At the r²SCAN+U level, ilmenite-type MnSnO3 in R-3 (at 300 K) shows a phononic part of the thermal conductivity of 8.5 W m⁻¹ K⁻¹, a monoisotopic lattice thermal conductivity of 8.6 W m⁻¹ K⁻¹, a κ_lat (grain size 100 nm) of 5.0 W m⁻¹ K⁻¹, a thermal diffusivity due to phonons of 3.2 mm²/s, an isochoric heat capacity Cv of 2.69 MJ/(m³ K) and an anharmonic linewidth/frequency (heat-capacity-weighted, %) of 1.9. At the r2SCAN level, Sr2ScSbO6 in I4/m ((110) plane strained biaxially by +1.6%, remaining dimensions unchanged) shows a mean nearest-neighbor separation of 2.135 Å, a minimum distance from Sc to its nearest neighbors of 2.083 Å and a distance from scandium to the furthest atom in its first coordination sphere of 2.123 Å. According to r²SCAN+rVV10 with HSE06 band edges, the Pt (110)/PbCl2 (001) interface, fit 2 (remark: this method failed a lab check: a barrier's change between two metals on one substrate) has an electron injection barrier of 1.31 eV and a hole injection barrier of 2.95 eV. According to r²SCAN+U, KCa3CeV3O13(010) surface in P-1 (on: anion) has a H adsorption energy at an anion site of -0.94 eV. According to AM05, beta-SiC has a shear modulus of a randomly oriented polycrystal of 187 GPa, an isotropic Young's modulus of 437 GPa, an effective isotropic Poisson ratio of 0.170, a C11 of 389 GPa, a C12 of 137 GPa and a C13 of 137 GPa. In the lab, it shows a shear modulus of 192 GPa (zinc blende (3C, beta), quoted earlier experiment), a Young's modulus of 440 GPa (polycrystal, CVD, over 99.99% dense), a Poisson's ratio of 0.19 (β), a C11 of 390 GPa (cubic) and a C12 of 142 GPa (β, single crystal, 298 K). According to r²SCAN with hybrid band edges, an a-AlGaO3/4H-SiC gate stack (remark: a learned potential made the glass) has a valence-edge offset (barrier for holes from 4H-SiC into AlGaO3) of 2.776 eV. At the r²SCAN+rVV10 level, Bi2Te3 (0001)/LaAsTe (001) shows a work of separation of 0.582 J m⁻², a minimum atom–atom distance between film and substrate of 3.47 Å and a dipole potential step across the interface of 0.425 eV. At the r2SCAN level, HfSnGe2O7 in C2 shows a max. electronic part of the linear EO coefficient r of 1.25 pm/V. At the r2SCAN level, TaNb4W4(310) surface in I4/mmm shows a surface energy of 3.15 J m⁻². According to r2SCAN, NiPt2Se4 in Fd-3m has a DOS at EF of 0.25 per eV per atom. According to PBEsol, Sc5Ru4In in P4/mmm has a frequency of the lowest Γ-point optical mode (negative values denote imaginary frequencies) of 49.98 cm⁻¹. According to r2SCAN, Sc2Co17 in R-3m has a shortest Co–Co bond length of 2.27 Å and a distance between the nearest scandium and cobalt atoms of 2.85 Å. At the r2SCAN level, CaMgO2 in Pmmn shows a me* of 0.75 mₑ. At the r2SCAN level, W2Cr3Fe in R-3m shows a size of the spin moment per chromium atom with spin-orbit interaction included of 0.24 μB, a size of the spin moment per iron atom with spin-orbit interaction included of 2.38 μB and a net spin moment μS from a spin-orbit calculation of 3.26 μB per formula unit. According to HSE06, BaPdSi3 in Fmm2 has a N(E) within ~0.4 eV of EF of 0.296 states/eV per atom. According to r2SCAN, VNi9Ge2 in P4/mmm has an abs(CQ) for Ge of 3.55 MHz and a highest NQR transition frequency for Ge of 0.591 MHz. According to WC, Ba2GaTaO6 in Fm-3m (remark: doubtful) has an orientationally averaged effective hole mass (harmonic average) of 1.209 mₑ. At the r2SCAN level, FeSb2 in Pnnm shows a largest local moment of 2.16 μB, a net magnetization of 0.08 T, a modulus of the electron spin polarization P(EF) of 21 % and an energy of the lowest non-ferromagnetic order relative to the ferromagnetic state of -17 meV per magnetic atom. At the HSE06 level, MnPtO4 in P2_1/c shows a largest magnitude of the magnetisation integrated over one Mn-centred atomic sphere of 2.59 μB. According to r2SCAN, MgPd4Ag in C2/m has an optical reflectivity R at 450 nm of 55 %, an optical reflectivity R at 550 nm of 56 %, an optical reflectivity R at 633 nm of 57 % and an optical reflectivity R at 650 nm of 57 %. At the a calculation of effective masses (r²SCAN on HSE06's structure, without spin-orbit coupling) level, Zn4Te3Se in R3m shows an electron density-of-states effective mass of 0.14 mₑ, a hole density-of-states effective mass of 1.29 mₑ, an average effective mass of holes of 0.58 mₑ, a closest approach in energy of the next band to the lowest conduction band in the vicinity of the CBM of 1.17 eV, a m*e along the lightest axis of 0.14 mₑ and an electron effective mass in the heaviest direction of 0.16 mₑ. According to HSE06, SrMgCu2Si2 in P-3m1 (remark: without LO-TO splitting) has a highest-frequency Γ mode without LO–TO splitting of 296 cm⁻¹. At the HSE06 level, the Bi_Si defect in amorphous Si33.33O66.67 (remark: this method missed its lab check; a learned potential made the glass; HSE06 spreads holes too much in silica) shows a standard deviation over sites of the vertical charge transition level above the VBM, charge +1 to 0 of 1.62 eV, a standard deviation over sites of the vertical charge transition level above the VBM, charge 0 to +1 of 0.19 eV, a standard deviation over sites of the vertical charge transition level above the VBM, charge 0 to -1 of 0.45 eV, a standard deviation over sites of the vertical charge transition level above the VBM, charge -1 to 0 of 0.17 eV and a standard deviation over sites of the vertical charge transition level above the VBM, charge -2 to -1 of 0.62 eV. At the r²SCAN+rVV10 level, NaAg2PuCl6 in R-3 shows a conduction-band density-of-states effective mass of 16 mₑ, a conduction-band effective DOS at 300 K of 1.5e+21 per cm³, a ΔE to next CB (same spin) of 0.00 eV, a separation between the spin-up and spin-down conduction band minima of 1.50 eV, a density of states effective mass of holes of 21 mₑ and a 300 K effective density of valence-band states NV of 2.4e+21 per cm³. According to r²SCAN+rVV10, CaCu in Pnma (non-spin-polarized) has a ΔHf of -0.08 eV per atom. At the r2SCAN level, CsPuTeO6 in Imma shows a square root of the per-axis mean-square displacement (MSD) of Cs at 0 K of 0.056 Å, a square root of the per-axis mean-square displacement (MSD) of Pu at 0 K of 0.026 Å, a square root of the per-axis mean-square displacement (MSD) of Te at 0 K of 0.029 Å and a square root of the per-axis mean-square displacement (MSD) of O at 0 K of 0.062 Å. At the a hybrid's calculation of manganese's light (HSE06 ΔSCF on r²SCAN+U's structure, scaled to measurement) level, BaCaGa4O8 in Imm2 shows an emission energy Eem of Mn²⁺ of 1.768 eV. According to G0W0 from r²SCAN, NbWNi6 in P4/mmm has an excited-electron lifetime at 2 eV from one-shot GW of 5.8 fs, an inelastic mean free path of electrons at 2 eV from one-shot GW of 1.6 nm, an inelastic mean free path of electrons at 5 eV from one-shot GW of 1.1 nm, a G0W0 hole lifetime at 2 eV of 5.6 fs and an inelastic scattering length of holes at 2 eV in the G0W0 approximation of 1.0 nm. According to Stillinger-Weber (force field), ordered Cd0.4Zn0.6S in Cm has a V/N of 21.7 A^3/atom. According to r2SCAN, the (10-2) surface of FeCo6Al3 in P21/m has a surface energy of 2.31 J m⁻². According to r2SCAN, Mg4Rh3Pt in I4/mmm has a bulk modulus B0 of 131 GPa. At the r2SCAN level, Ga7AlN5As3 in P3m1 (-4.5% biaxial strain in the (0001) plane) shows a N(E) within ~0.4 eV of EF of 0.086 states/eV per atom, a strain energy Es of 54.60 meV/atom and an average in-plane normal stress (+ tensile, − compressive) of -13.74 GPa.